Calculated properties

Crystal	Space group	System	Theory	Result	lab value
CrPd6In	P4/mmm, No. 123	uniaxially strained by +1% along [100]	PBEsol	c 7.803 Å; mass density 11.21 g/cm3; average nearest-neighbor distance 2.708 Å; distance from chromium to the closest atom in its first coordination shell 2.687 Å; maximum distance from Cr to its first-shell neighbors 2.765 Å; average Poisson strain -0.408 %	-
3R-ZrCl2	-	-	PBE	c 22.576 Å	a = 3.382, c = 19.38 Å (diffraction)